Computed values

[DFT-r2SCAN] orthorhombic silicon diarsenide (No. 55): shear modulus = 13 GPa, Young's modulus = 32 GPa
[DFT-r2SCAN] Sc2Pd4GaSi (Amm2): shear modulus = 54.7 GPa, Young's modulus = 146 GPa, Poisson ratio = 0.33, density = 7.88 g/cm³, hydrostatic bulk modulus = 142 GPa, universal anisotropy index = 1.7
[r2SCAN+rVV10] PbBi2Se4 (No. 166): shear modulus = 22 GPa, Young's modulus = 56 GPa
[r2SCAN+rVV10] Ca2Ni3O8 (No. 12): shear modulus = 60 GPa, Young's modulus = 159 GPa
[DFT-r2SCAN] TiCoZnAl (No. 216): shear modulus = 68.5 GPa, Young's modulus = 177 GPa, Poisson ratio = 0.29, density = 6.23 g/cm³, hydrostatic bulk modulus = 139 GPa, universal anisotropy index = 1.9
[DFT-r2SCAN] MoGaAs (No. 43): shear modulus = 84 GPa, Young's modulus = 211 GPa
[r2SCAN+rVV10] C11H11NOS2 (No. 2): shear modulus = 5.7 GPa, Young's modulus = 14.9 GPa, Poisson ratio = 0.30, density = 1.51 g/cm³, hydrostatic bulk modulus = 11.6 GPa, universal anisotropy index = 2.2
[DFT-r2SCAN] Y2RhPtIn4 (No. 38): shear modulus = 36.9 GPa, Young's modulus = 98.4 GPa, Poisson ratio = 0.33, density = 8.88 g/cm³, hydrostatic bulk modulus = 97.5 GPa, universal anisotropy index = 1.5
[DFT-r2SCAN] Zr7O8N4 (No. 1): shear modulus = 88.7 GPa, Young's modulus = 234 GPa, Poisson ratio = 0.32, density = 5.87 g/cm³, hydrostatic bulk modulus = 216 GPa, universal anisotropy index = 0.37
[DFT-r2SCAN] Zr2IrPd (No. 11): shear modulus = 39.9 GPa, Young's modulus = 111 GPa, Poisson ratio = 0.39, density = 10.7 g/cm³, hydrostatic bulk modulus = 161 GPa, universal anisotropy index = 2.0
[DFT-r2SCAN] Sc3Co2Sn4 (No. 12): shear modulus = 40.6 GPa, Young's modulus = 104 GPa, Poisson ratio = 0.29, density = 6.57 g/cm³, hydrostatic bulk modulus = 80.3 GPa, universal anisotropy index = 1.0
[DFT-r2SCAN] V2PtGa (No. 123): shear modulus = 45.3 GPa, Young's modulus = 124 GPa, Poisson ratio = 0.37, density = 10.6 g/cm³, hydrostatic bulk modulus = 165 GPa, universal anisotropy index = 20
[DFT-r2SCAN] Sm-type gadolinium: shear modulus = 24.8 GPa, Young's modulus = 61.1 GPa, Poisson ratio = 0.23, density = 7.61 g/cm³, hydrostatic bulk modulus = 38.0 GPa, universal anisotropy index = 0.27 [measured: Gd (P63/mmc): shear modulus 22.3 GPa, Poisson's ratio 0.259 (polycrystal, 295 K), density 7.89 g/cm³, bulk modulus 37.9 GPa (CRC handbook value); Gd (hexagonal, P63/mmc): Young's modulus 54.8 GPa]
[DFT-r2SCAN] PaN (Fm-3m): shear modulus = 101 GPa, Young's modulus = 265 GPa
[DFT-r2SCAN] Pr2SnSi2S8 (Cc): shear modulus = 15 GPa, Young's modulus = 40 GPa
[DFT-r2SCAN] Sr2MgGa3Sn4 (No. 115): shear modulus = 12.4 GPa, Young's modulus = 34.1 GPa, Poisson ratio = 0.38, density = 5.47 g/cm³, hydrostatic bulk modulus = 45.9 GPa, universal anisotropy index = 2.1
[DFT-r2SCAN] Zn3BeSe4 (No. 115): shear modulus = 34 GPa, Young's modulus = 89 GPa
[DFT-r2SCAN] ScGaTeO6 (No. 102): shear modulus = 101 GPa, Young's modulus = 259 GPa
[DFT-r2SCAN] Hf3ZrRu4 (Pmmm): shear modulus = 103 GPa, Young's modulus = 265 GPa, Poisson ratio = 0.28, density = 12.6 g/cm³, hydrostatic bulk modulus = 204 GPa, universal anisotropy index = 0.38
[DFT-r2SCAN] Ag2Au (No. 8): shear modulus = 29.0 GPa, Young's modulus = 80.5 GPa, Poisson ratio = 0.39, density = 13.1 g/cm³, hydrostatic bulk modulus = 117 GPa, universal anisotropy index = 0.32
[r2SCAN+rVV10] Sr2ZnAl (No. 160): shear modulus = 12 GPa, Young's modulus = 31 GPa
[DFT-r2SCAN] Ti4AgZn (No. 123): shear modulus = 58.7 GPa, Young's modulus = 152 GPa, Poisson ratio = 0.29, density = 6.09 g/cm³, hydrostatic bulk modulus = 122 GPa, universal anisotropy index = 2.7
[DFT-r2SCAN] BaLu2S4 (No. 62): shear modulus = 38.9 GPa, Young's modulus = 98.2 GPa, Poisson ratio = 0.26, density = 5.93 g/cm³, hydrostatic bulk modulus = 68.2 GPa, universal anisotropy index = 0.07 [measured: density 5.99 g/cm³ (CaFe2O4 type, X-ray density)]
[DFT-r2SCAN] Ti5CN4 (No. 166): shear modulus = 205 GPa, Young's modulus = 498 GPa [measured: Ti5CN4 (alloy, Fm-3m): Young's modulus 451 GPa (298 K, sound velocity)]